{"compound": "Sr3Ga3SbSi2O14", "space_group": "P321", "method": "an estimate of Ce³⁺'s light (PBEsol ΔSCF and a learned potential's force constants)", "estimated ΔE_Stokes(Ce³⁺) [eV]": 0.43, "estimated bandwidth of each component of the Ce³⁺ emission doublet at 300 K [meV]": 271}
{"compound": "SrLu2O4", "space_group": "Pnma", "method": "an estimate of Ce³⁺'s light (PBEsol ΔSCF and a learned potential's force constants)", "estimated ΔE_Stokes(Ce³⁺) [eV]": 0.25, "estimated bandwidth of each component of the Ce³⁺ emission doublet at 300 K [meV]": 212}
{"compound": "monocalcium aluminate-II", "method": "an estimate of Ce³⁺'s light (r²SCAN+U ΔSCF and a learned potential's force constants)", "estimated ΔE_Stokes(Ce³⁺) [eV]": 0.40, "estimated bandwidth of each component of the Ce³⁺ emission doublet at 300 K [meV]": 251}
{"compound": "Sr2SF2", "space_group": "P-3m1", "method": "an estimate of Ce³⁺'s light (r²SCAN+U ΔSCF and a learned potential's force constants)", "estimated ΔE_Stokes(Ce³⁺) [eV]": 0.21, "estimated bandwidth of each component of the Ce³⁺ emission doublet at 300 K [meV]": 178}
{"compound": "Li2CaMg4Al2N6", "space_group": "P-1", "method": "an estimate of Ce³⁺'s light (PBEsol ΔSCF and a learned potential's force constants)", "estimated ΔE_Stokes(Ce³⁺) [eV]": 0.17, "estimated bandwidth of each component of the Ce³⁺ emission doublet at 300 K [meV]": 177}
{"compound": "Li6Ca3MgP2N8", "space_group": "P1", "method": "an estimate of Ce³⁺'s light (r²SCAN+U ΔSCF and a learned potential's force constants)", "estimated ΔE_Stokes(Ce³⁺) [eV]": 0.31, "estimated bandwidth of each component of the Ce³⁺ emission doublet at 300 K [meV]": 246}
{"compound": "strontium fluorosilicate", "space_group": "R-3m", "method": "an estimate of Ce³⁺'s light (r²SCAN+U ΔSCF and a learned potential's force constants)", "estimated ΔE_Stokes(Ce³⁺) [eV]": 0.59, "estimated bandwidth of each component of the Ce³⁺ emission doublet at 300 K [meV]": 298}